orthorhombic Cd6SSe2Te3 (Pmm2)
functional: N12
hole mass (harmonic mean over directions): 0.159 m_e
shear modulus (Hill average): 15.71 GPa
Young's modulus (Hill average): 42.15 GPa
Poisson's ratio (Hill average): 0.341
longitudinal speed of sound in a polycrystal: 3.411 km/s

cubic LaSn3(111) on a rhombohedral KDyS2(0001) substrate
functional: r²SCAN+rVV10
remark: this method failed a lab check: work of separation
work of separation: 0.226 J/m²

KBrF4 (I4/mcm), holes
functional: r²SCAN with spin–orbit coupling
remark: The holes are so heavy that they may hop rather than move in bands, which the calculation assumes
Seebeck coefficient at 900 K (doping 1e+18 per cm³): 852 μV/K
Seebeck coefficient at 900 K (doping 1e+19 per cm³): 653 μV/K
Seebeck coefficient at 900 K (doping 1e+20 per cm³): 454 μV/K
Seebeck coefficient at 900 K (doping 1e+21 per cm³): 252 μV/K

Ca4Ag3 (R-3m)
functional: DFT-r2SCAN
reflectance (450 nm): 58 %
reflectance (550 nm): 65 %
reflectance (633 nm): 75 %
reflectance (650 nm): 76 %

titanite-type CaAlTaO5, missing aluminum atom (V_Al)
functional: r²SCAN with HSE06 band edges
transition level above valence band (-2/-3): 1.96 eV
transition level below conduction band (-2/-3): 3.58 eV

hexagonal C3H3InO6 (P6_3), missing hydrogen atom (V_H), 6c site (0.2, 0.7, 0.79), in equilibrium with the host's decomposition products
functional: r²SCAN+rVV10 with HSE06 band edges
formation energy with Fermi level at valence band top (charge +1): -2.37 eV
formation energy with Fermi level at valence band top (charge -1): 5.33 eV

monoclinic ordered AlP0.5Sb0.5 (Cm)
functional: DFT-r2SCAN
lowest optical phonon at the zone centre (negative if imaginary): 61.09 cm⁻¹

monoclinic La4ZnCd2HgSi4 (C2)
functional: r²SCAN-L
density of states within about 0.4 eV of the Fermi level: 0.585 states/eV per atom

orthorhombic ScNiGe (Pnma)
functional: DFT-r2SCAN
superconducting gap: 0.023 meV
London penetration depth: 65 nm
coherence length: 2700 nm
Sommerfeld coefficient with phonon enhancement: 4.3 mJ/(K² mol of formula units)
states of both spins at Fermi level: 0.44 per eV per atom
plasma energy: 3.6 eV

tetragonal Sr2GdRuO6 (I4/m)
functional: DFT-r2SCAN
remark: has imaginary modes; without LO-TO splitting
highest zone-center phonon frequency: 766 cm⁻¹

trigonal CaBiSbO6 (P-31c)
functional: DFT-r2SCAN
shear modulus: 50.0 GPa
Young's modulus: 128 GPa
Poisson ratio: 0.29
density: 6.13 g/cm³
hydrostatic bulk modulus: 87.8 GPa
universal anisotropy index: 0.72

(112)-oriented orthorhombic Pt6Cu5Ge surface (Cmmm)
functional: DFT-r2SCAN
surface energy: 1.79 J/m²

trigonal GeO2(10-10) on a bcc Ta(110) substrate
functional: r²SCAN+rVV10
remark: this method missed its lab check
static permittivity of the film along the normal: 6.49

triclinic C17H13N3O2S (P-1)
functional: r²SCAN+rVV10
volume: 9.7 Å³ per atom

BaYCuTe2Se (Cmcm)
functional: r²SCAN+rVV10
electrons per atom (filled shells, Ba 5p): 6.0
band centre from the valence band top (filled shells, Ba 5p): -13.46 eV
electrons per atom (filled shells, Y 4d): 1.9
electrons per atom (filled shells, Cu 3d): 9.8
band centre from the valence band top (filled shells, Cu 3d): -2.02 eV
electrons per atom (filled shells, Te 5s): 1.8

orthorhombic ZnGaSnSb3 (Imm2)
functional: r²SCAN+rVV10
electrons per atom (filled shells, Zn 3d): 10
band centre from the Fermi level (filled shells, Zn 3d): -7.33 eV
electrons per atom (filled shells, Ga 4s): 1.2
band centre from the Fermi level (filled shells, Ga 4s): -7.22 eV
electrons per atom (filled shells, Ga 4p): 2.0
electrons per atom (filled shells, Sn 5s): 1.4

triclinic LiBeBO3 (P-1), at a temperature of 300 K
functional: DFT-r2SCAN
cubic forces at classical thermal displacements percent of harmonic: 14
four phonon percent of heat carrying phonons scattering: 9
tunnelling percent of conductivity: 2

trigonal SrSnTeO6 (P312), missing tellurium atom (V_Te)
functional: r²SCAN with HSE06 band edges
unpaired electrons (charge -3): 1

ErPtZn (Pnma)
functional: DFT-r2SCAN
states at the Fermi level: 0.43 per eV per atom

cubic Cs2PbZnCl6 (Fm-3m)
functional: r²SCAN+rVV10
distance to the next valence band: 0.93 eV

I4/mcm Ta2Si(112) on Pm-3m YPd3(111)
functional: r²SCAN+rVV10
work of separation: 3.59 J/m²
shortest distance across: 2.49 Å
contact potential: -0.0281 eV

trigonal Al2Zr2Ti2Se4S7 (P-3m1)
functional: vdW-DF3-opt2
formation energy: -1.31 eV per atom

hexagonal MnRhGe (P-62m)
functional: DFT-r2SCAN
remark: metallic, and in good metals electrons carry most of the heat
bulk over shear modulus: 2.42
longitudinal sound speed: 5.36 km/s
transverse sound speed: 2.77 km/s
mean sound speed: 3.10 km/s
Debye temperature: 376 K
minimum lattice thermal conductivity: 1.0 W/(m K)

monoclinic Sr2FePtO6 (P2_1/c), at a temperature of 300 K
functional: r²SCAN+U
lattice thermal conductivity within one 100 nm grain (a): 2.2 W/(m K)
lattice thermal conductivity within one 100 nm grain (b): 2.4 W/(m K)
lattice thermal conductivity within one 100 nm grain (c): 2.0 W/(m K)

tetragonal Sc2RuAu (P4/mmm)
functional: DFT-r2SCAN
states at the Fermi level: 0.52 per eV per atom

rhombohedral SrVF6 (R-3m), (11-20) biaxial strain, ε = -1%
functional: SevenNet-l3i5+D3(BJ) (machine-learned potential)
energy relative to the unstrained cell: 0.675 meV/atom
mean in-plane stress, positive in tension: -0.844 GPa

hexagonal NbPt2 (P6/mmm), at 12 GPa
functional: DFT-PBEsol
volume: 15.1 Å³ per atom
observed: NbPt2 (Immm) at ambient pressure: volume = 15.60 Å³/atom (diffraction)

monoclinic Li3Mg2PdO6 (C2/m)
functional: DFT-r2SCAN
nearest neighbours (Pd–O): 1.99 Å
nearest neighbours (Mg–O): 2.07 Å
nearest neighbours (Li–O): 2.08 Å

CaCu5P2 (Immm)
functional: DFT-r2SCAN
elastic constant (C11): 171 GPa
elastic constant (C12): 64.0 GPa
elastic constant (C13): 76.5 GPa
elastic constant (C22): 240 GPa
elastic constant (C23): 68.7 GPa
elastic constant (C33): 201 GPa

orthorhombic Rb3NbPo2Se2 (Fmm2)
functional: r²SCAN+rVV10 shifted to the HSE06 gap
refractive index at long wavelengths: 2.33
electronic permittivity: 5.44
refractive index at 589 nm: 2.79
birefringence at long wavelengths: 0.146
birefringence at 589 nm: 0.423
onset of direct absorption at 1 per μm: 1.86 eV

tetragonal Ga5Al2 (P4/mbm)
functional: DFT-r2SCAN
mean interband ε2 from 800 to 2500 nm: 110

hexagonal Sc5P3 (P6_3/mcm)
functional: DFT-r2SCAN
shear modulus: 72.8 GPa
Young's modulus: 177 GPa
Poisson ratio: 0.22
density: 3.67 g/cm³
hydrostatic bulk modulus: 104 GPa
universal anisotropy index: 0.06